Calculated properties

ScZr2Co2 in P4/mbm, no. 127 / r2SCAN / energy above hull 128 meV/atom / cohesive energy 5.12 eV/atom / states at Fermi level 0.92 per eV per atom / unenhanced Sommerfeld coefficient 10.90 mJ/(mol K²) / density 6.46 g/cm³
Y2Pt2Zn15 in R-3m, no. 166 / r2SCAN / energy above hull 26 meV/atom / cohesive energy 2.59 eV/atom / states at Fermi level 0.38 per eV per atom / unenhanced Sommerfeld coefficient 16.9 mJ/(mol K²) / density 8.70 g/cm³ / formation energy with spin-orbit coupling -0.390 eV/atom
BaMgAg2Au4 in R-3m, no. 166 / r2SCAN / energy above hull 112 meV/atom / cohesive energy 3.27 eV/atom / states at Fermi level 0.42 per eV per atom / unenhanced Sommerfeld coefficient 8.00 mJ/(mol K²) / density 10.95 g/cm³ / formation energy with spin-orbit coupling -0.366 eV/atom
CuAu-type LiBi / r2SCAN / energy above hull 17 meV/atom / cohesive energy 2.33 eV/atom / states at Fermi level 0.31 per eV per atom / unenhanced Sommerfeld coefficient 1.46 mJ/(mol K²) / density 7.50 g/cm³ / formation energy with spin-orbit coupling -0.387 eV/atom [measured: Sommerfeld coefficient = 2.9 mJ/(mol K²) (at a low temperature, from the heat capacity, on a single crystal), density = 7.43 g/cm³ (tetragonal, X-ray)]
Zr4Nb2Ga3C3 in C2/c, no. 15 / r2SCAN / energy above hull 1 meV/atom / cohesive energy 6.37 eV/atom / states at Fermi level 0.34 per eV per atom / unenhanced Sommerfeld coefficient 9.6 mJ/(mol K²) / density 6.89 g/cm³
La3RuGa in Pnma, no. 62 / r2SCAN / energy above hull 0.0 meV/atom / cohesive energy 4.67 eV/atom / states at Fermi level 0.62 per eV per atom / unenhanced Sommerfeld coefficient 7.30 mJ/(mol K²) / density 6.89 g/cm³
Zr6AuSn2 in P-62m, no. 189 / r2SCAN / energy above hull 23 meV/atom / cohesive energy 5.41 eV/atom / states at Fermi level 0.74 per eV per atom / unenhanced Sommerfeld coefficient 15.75 mJ/(mol K²) / density 8.07 g/cm³ / formation energy with spin-orbit coupling -0.533 eV/atom
Rh4GaSi3 in R3, no. 146 / r2SCAN / energy above hull 43 meV/atom / cohesive energy 5.60 eV/atom / states at Fermi level 0.58 per eV per atom / unenhanced Sommerfeld coefficient 10.88 mJ/(mol K²) / density 8.89 g/cm³
Ba5Ga2Al3Ge in P-6m2, no. 187 / r2SCAN / energy above hull 0.0 meV/atom / cohesive energy 3.26 eV/atom / states at Fermi level 0.24 per eV per atom / unenhanced Sommerfeld coefficient 6.3 mJ/(mol K²) / density 4.85 g/cm³
MgCu3Al9 in C2/m / r2SCAN / energy above hull 84 meV/atom / cohesive energy 3.59 eV/atom / states at Fermi level 0.32 per eV per atom / unenhanced Sommerfeld coefficient 9.9 mJ/(mol K²) / density 3.80 g/cm³
Sc2TiZnC in P4/mmm, no. 123 / r2SCAN / energy above hull 81 meV/atom / cohesive energy 4.88 eV/atom / states at Fermi level 0.43 per eV per atom / unenhanced Sommerfeld coefficient 5.05 mJ/(mol K²) / density 4.27 g/cm³
Ti2Co2Ag in P4/mbm, no. 127 / r2SCAN / energy above hull 194 meV/atom / cohesive energy 4.47 eV/atom / states at Fermi level 0.55 per eV per atom / unenhanced Sommerfeld coefficient 6.45 mJ/(mol K²) / density 7.70 g/cm³